Computed values

At the r2SCAN+rVV10 level, Ag₂Cu₂TiS₄ in #121 shows an atomic volume of 20.1 Å³/atom.
At the r2SCAN level, NbV2In in P4/mmm shows an atomic volume of 17.2 Å³/atom.
At the r2SCAN level, SrCaSn in Pnma shows an atomic volume of 35.0 Å³/atom. When it is measured, the volume is 35.12 Å³/atom (diffraction).
At the r2SCAN+U level, Ag2Pu2O7 in C2/m shows an atomic volume of 14.4 Å³/atom.
At the MACE-MPA-0 (machine-learned potential) level, Na₃Ag₃Sb₂ in #166 shows an atomic volume of 26.8 Å³/atom.
At the HSE06 level, LaSc7Cr8Te8O48 in P-1 shows an atomic volume of 11.4 Å³/atom.
According to r2SCAN, HfAl₂F₈ in #12 has an atomic volume of 13.2 Å³/atom.
According to AM05, YInCO in #186 has an atomic volume of 15.4 Å³/atom.
According to HSE06, PbGe₃ in #166 has an atomic volume of 27.2 Å³/atom.
At the r2SCAN level, CaRh₆SiAs₃ in #187 shows an atomic volume of 15.2 Å³/atom.
At the r2SCAN+D3(BJ) level, 1T'-TaTe2 in C2/m (at 6 GPa) shows an atomic volume of 23.8 Å³/atom. In the lab, TaTe2 (C2/m) at ambient pressure shows a volume of 26.32 Å³/atom (diffraction).
At the r2SCAN+rVV10 level, CsLi₂Bi in #59 shows an atomic volume of 32.9 Å³/atom.
At the r2SCAN+rVV10 level, CsVOCl4 in C2 shows an atomic volume of 26.1 Å³/atom.
According to r2SCAN, La₂Ru₃Sn₅ in #72 has an atomic volume of 22.5 Å³/atom.
According to r2SCAN, Ni₂Cu₂InSn in #107 has an atomic volume of 14.6 Å³/atom.
According to HSE06, SrCa₂P₂ in #164 has an atomic volume of 28.7 Å³/atom.
According to r2SCAN, RbKCO3 in C2/c has an atomic volume of 16.4 Å³/atom.
At the r2SCAN level, chromium monocarbide (CrC) in #194 shows an atomic volume of 8.3 Å³/atom.
According to r2SCAN, CaZr₈Mo₄Sn₃B₂₀ in #164 has an atomic volume of 12.2 Å³/atom.
At the HSE06 level, LaAuAlGa₂ in #44 shows an atomic volume of 20.6 Å³/atom.
According to r2SCAN, BaSi2 in P6/mmm has an atomic volume of 25.2 Å³/atom. Experimentally, it has a volume of 26.87 Å³/atom (diffraction).
At the r2SCAN level, Mn₃RuN in #221 shows an atomic volume of 12.1 Å³/atom.
At the PBEsol level, Ag2Au3 in P4/m shows an atomic volume of 16.8 Å³/atom.
At the SOGGA level, HfZrZnGa in F222 shows an atomic volume of 17.6 Å³/atom.
According to r2SCAN, RuOs₂ in #63 has an atomic volume of 13.8 Å³/atom.
According to PET-OMat-S (machine-learned potential), TiGa₂Al in #139 has an atomic volume of 15.7 Å³/atom.
At the r2SCAN level, LiPd₂Sn in #225 shows an atomic volume of 15.6 Å³/atom. As measured, it has a volume of 15.36 Å³/atom (diffraction).
According to r2SCAN+rVV10, CdCrRh4Ga2 in P4/mmm has an atomic volume of 14.1 Å³/atom.
According to r2SCAN, PdAu in #166 ((112̄0) biaxial strain, ε = +1.5%) has an atomic volume of 16.5 Å³/atom.
According to PET-OMAD-S (machine-learned potential), Ga₅Al₂N₇ in #44 (ordered Imm2 structure with 48% unlike-atom pairs) has an atomic volume of 11.1 Å³/atom.
According to r2SCAN, RbLuCuS₃ in #63 has an atomic volume of 24.2 Å³/atom.
According to SevenNet-l3i5 (machine-learned potential), MgLa3O in Pm-3m has an atomic volume of 26.8 Å³/atom.